RuTiF8 [P21/c] (transition: Néel) was studied in r2SCAN+U fit to orders, where its θ_CW (fit to energies of magnetic configurations) equals -41 K, its spin-wave bandwidth (total-energy mapping method) equals 8 meV and its magnon velocity from energy mapping equals 3.4 km s⁻¹.

Within r2SCAN+U fit to orders, AuFe2F3 [C2] (transition: Néel) is found to have a θ_CW (fit to energies of magnetic configurations) of -53 K.

Fe2Sr2O5 [Cmmm] (transition: Néel) was studied in r2SCAN+U fit to orders, where its θ_CW (fit to energies of magnetic configurations) equals -1338 K, its spin-wave bandwidth (total-energy mapping method) equals 123 meV and its magnon velocity from energy mapping equals 41.3 km s⁻¹.

CrMn2F6 [C2/m] (transition: Curie) was studied in r2SCAN+U fit to orders, where its θ_CW (fit to energies of magnetic configurations) equals -27 K, its spin-wave bandwidth (total-energy mapping method) equals 6 meV and its spin-wave stiffness constant from a fit to the energies of magnetic configurations equals 11 meV Å².

CrAlO3 [R32] (transition: Néel) was studied in r2SCAN+U fit to orders, where its θ_CW (fit to energies of magnetic configurations) equals -157 K, its spin-wave bandwidth (total-energy mapping method) equals 17 meV and its magnon velocity from energy mapping equals 4.9 km s⁻¹.

Within r2SCAN+U fit to orders, sodium manganese trifluoride [I4/mcm] (transition: Néel) is found to have a θ_CW (fit to energies of magnetic configurations) of -116 K, a spin-wave bandwidth (total-energy mapping method) of 12 meV and a magnon velocity from energy mapping of 4.7 km s⁻¹. As measured, NaMnF3 (Pnma) has a Curie-Weiss temperature of -117 K.

Within r2SCAN+U fit to orders, Mn5LiO6 [C222] (transition: Curie) is found to have a θ_CW (fit to energies of magnetic configurations) of -787 K.

rock-salt nickel oxide (transition: Néel) was studied in r2SCAN+U+rVV10 fit to orders, where its θ_CW (fit to energies of magnetic configurations) equals -425 K, its spin-wave bandwidth (total-energy mapping method) equals 127 meV and its magnon velocity from energy mapping equals 43.0 km s⁻¹. Measurements on it find a Curie-Weiss temperature of -1300 K (NaCl type) and a highest magnon energy of 117 meV (roughly, at 78 K, by inelastic neutron scattering, on a crystal with four domains).

Within r2SCAN+U fit to orders, Ba2NiO3 [Cmcm] (transition: Néel) is found to have a θ_CW (fit to energies of magnetic configurations) of -546 K, a spin-wave bandwidth (total-energy mapping method) of 135 meV and a magnon velocity from energy mapping of 58.7 km s⁻¹.

Mn2CoF6 [C2/m] (transition: Curie) was studied in r2SCAN+U fit to orders, where its θ_CW (fit to energies of magnetic configurations) equals -62 K.

NiTlCl3 [Pm-3m] (transition: Néel) was studied in r2SCAN+U+rVV10 fit to orders, where its θ_CW (fit to energies of magnetic configurations) equals -627 K, its spin-wave bandwidth (total-energy mapping method) equals 136 meV and its magnon velocity from energy mapping equals 56.9 km s⁻¹.

MnNaOF [P3m1] (transition: Néel) was studied in r2SCAN+U fit to orders, where its θ_CW (fit to energies of magnetic configurations) equals -742 K.

CoMnF6 [C2] (transition: Néel) was studied in PBE+U fit to orders, where its θ_CW (fit to energies of magnetic configurations) equals -278 K.

Within r2SCAN+U fit to orders, SnCrO4 [I41md] (transition: Curie) is found to have a θ_CW (fit to energies of magnetic configurations) of 338 K, a spin-wave bandwidth (total-energy mapping method) of 150 meV and a spin-wave stiffness constant from a fit to the energies of magnetic configurations of 217 meV Å².

Ni2SeBr2 [P-3m1] (transition: Néel) was studied in r2SCAN+rVV10 fit to orders, where its θ_CW (fit to energies of magnetic configurations) equals -1026 K, its spin-wave bandwidth (total-energy mapping method) equals 216 meV and its magnon velocity from energy mapping equals 88.9 km s⁻¹.

Within r2SCAN+U fit to orders, CrFe2CoO6 [R3] (transition: Curie) is found to have a θ_CW (fit to energies of magnetic configurations) of -318 K.